Computed values

At the r²SCAN+rVV10 level, In$_3$CuSb$_2$Te$_2$ in P$\bar{4}$m2 shows a bulk modulus of 49 GPa. According to DFT-r2SCAN, In$_4$PdZr$_5$ in P4/mmm has a bulk modulus of 106 GPa. At the DFT-r2SCAN level, Sc5ZnIn4 in P4/mmm shows a bulk modulus of 74 GPa. At the r²SCAN+U level, manganotapiolite (manganese(II) tantalate) shows a bulk modulus of 196 GPa. According to DFT-r2SCAN, Ti$_6$SiC$_4$ in Cmcm has a bulk modulus of 205 GPa. According to DFT-r2SCAN, Ba2Au3Sn4Sb in P-4m2 has a bulk modulus of 59 GPa. Measurements on Fe2O3 (R-3c) find a bulk modulus of 206.6 GPa (hematite, 298 K, adiabatic). At the DFT-PBE level, alpha-Fe2O3 in R-3c shows a bulk modulus of 171 GPa. According to DFT-r2SCAN, parsonsite (Pb$_2$UO$_{10}$P$_2$) has a bulk modulus of 45 GPa. According to DFT-r2SCAN, CaBe2Ge2-type Ni$_2$LaAs$_2$ has a bulk modulus of 124 GPa. According to DFT-r2SCAN, ordered In$_{0.25}$Al$_{0.75}$As in P$\bar{4}$3m has a bulk modulus of 71 GPa. At the DFT-r2SCAN level, Sc$_6$As$_2$TeS$_3$ in C2/m shows a bulk modulus of 90 GPa. At the DFT-r2SCAN level, Pt$_3$Co in I4/mmm shows a bulk modulus of 243 GPa. According to DFT-r2SCAN, GaPtCu$_2$ in P4/mmm has a bulk modulus of 179 GPa. In experiments on Ho (P63/mmc), the bulk modulus is 40 GPa (293 K, adiabatic). At the DFT-r2SCAN level, Sm-type holmium shows a bulk modulus of 43 GPa. At the DFT-r2SCAN level, Li$_9$NS$_3$ in Pm$\bar{3}$m shows a bulk modulus of 50 GPa. According to DFT-r2SCAN, InCuRhZr in F$\bar{4}$3m has a bulk modulus of 154 GPa. At the PET-OMat-S (machine-learned potential) level, Ga$_2$Pt$_3$NiCa$_4$ in Cm shows a bulk modulus of 75 GPa. According to PET-OMAD-S (machine-learned potential), PbCaTe$_2$ in P4/mmm has a bulk modulus of 41 GPa. According to DFT-r2SCAN, Zn$_3$Au$_3$Ag$_2$ in Immm has a bulk modulus of 126 GPa. According to DFT-r2SCAN, Ni$_2$MgSc$_3$ in P4/mmm has a bulk modulus of 75 GPa. At the MACE-MPA-0 (machine-learned potential) level, NiCoTa in Cmcm shows a bulk modulus of 248 GPa. According to r²SCAN+rVV10, InPS4 in I-4 has a bulk modulus of 26 GPa. At the DFT-PBEsol level, Al$_3$Rh$_2$IrRu$_3$Ti$_3$ in Imm2 shows a bulk modulus of 233 GPa. As measured, MnSe2 (Pa-3) has a bulk modulus of 56.1 GPa (powder, synchrotron X-ray diffraction in a diamond-anvil cell). According to r²SCAN+rVV10, 1T-MnSe2 in P-3m1 has a bulk modulus of 39 GPa. According to DFT-r2SCAN, AgPt$_2$Mg$_3$ in P4/mmm has a bulk modulus of 102 GPa. According to r²SCAN+rVV10, Y$_5$Sb$_4$Te in I4/m has a bulk modulus of 67 GPa. According to PET-OMAD-S+D3(BJ) (machine-learned potential), ordered Al$_2$Se$_{0.5}$S$_{2.5}$ in P1 has a bulk modulus of 40 GPa. At the DFT-r2SCAN level, Al$_5$NiHf in P4/mmm shows a bulk modulus of 120 GPa. At the DFT-r2SCAN level, Bi$_2$InTi$_5$ in I4/mcm shows a bulk modulus of 111 GPa. At the r²SCAN+rVV10 level, rubidium bisulfide in P2$_1$/m shows a bulk modulus of 15 GPa. According to DFT-r2SCAN, Al10Ge2O19 in Cmc21 has a bulk modulus of 157 GPa. At the DFT-r2SCAN level, AlYBa$_2$Te$_5$ in Cmc2$_1$ shows a bulk modulus of 30 GPa.